Calculations on CuSbS2 (Pnma) with r²SCAN+rVV10 yield a volume of 22.2 A^3/atom. Experiment gives CuSbS2 (Pnma) a volume of 20.69 Å³/atom (diffraction). Calculations on BaPtAuZn2 (I4mm) with r²SCAN yield a compression modulus of 72 GPa. With r²SCAN+rVV10, we obtain for P63/mmc RhTe(10-10) on Cmcm Sr2Ta2O7(010) (remark: this method failed a lab check: work of separation) a work of interfacial separation of 0.39 J/m². Calculations on GeRuSe (Pmn2_1) with r²SCAN yield a n (E ∥ a) of 4.058, a refractive index for light polarized along the b axis of 4.408 and a n (E ∥ c) of 4.694.